* MgNiPdSn [F-43m]: r²SCAN density 8.21 g/cm³, energy above competing phases 56 meV/atom, cohesive energy 3.85 eV/atom, states at Fermi level 0.42 per eV per atom
* hcp Y [P63/mmc]: PET-OMat-S (machine-learned potential) shear modulus (Hill average) 18.45 GPa, Young's modulus (Hill average) 47.04 GPa, elastic constant C11 58.27 GPa, elastic constant C12 20.98 GPa, elastic constant C13 22.96 GPa, elastic constant C33 63.25 GPa; vs experiment: shear modulus 25.8 GPa (hcp), Young's modulus 64.8 GPa (hcp), C11 77.9 GPa (hcp, single crystal, 300 K), C12 29.1 GPa (hexagonal, single crystal, 200 K), C13 21 GPa, C33 76.9 GPa (295 K, measured values compiled by Hearmon)
* K2Bi2Co2O7 [C2/m]: r²SCAN largest spin moment on one atom 2.870 μB
* BaSnF5 [I4/mmm]: HSE calculated band gap 5.37 eV
* layer of Pt3Au on the (0001) face of rhenium (strain −0.5%, temperature 180 °C): VASP (RPBE) lowest exchange energy with the second layer 0.73 eV, M-CO stretch of atop CO 434 cm⁻¹, C-O stretch of atop CO 2062 cm⁻¹
* Ti2Cd [I4/mmm], biaxial ε∥ = +0.8%, (001) plane: MACE-MPA-0 (machine-learned potential) (remark: without LO-TO splitting) highest zone-center phonon frequency 264 cm-1
* ordered LaI1.5Br1.5 [P-6]: HSE calculated least direct gap 3.76 eV
* Cs2ZnH4 [Pnma]: r²SCAN volume 21.4 Å³/atom
* Hf3MoAl2N2 [P3m1]: MACE-MPA-0 (machine-learned potential) lowest optical phonon at the zone centre (negative if imaginary) 52.07 cm⁻¹
* RbLiS [P4/nmm]: PBEsol, Reuss's bound at 300 K Reuss bulk modulus at 300 K by PBEsol 23 GPa
* LiCoN [Pmma]: r²SCAN density 4.14 g/cm³, energy above competing phases 88 meV/atom, cohesive energy 3.88 eV/atom
* HfSiS4 [I4_1/amd]: GGA-PBEsol bulk modulus 95 GPa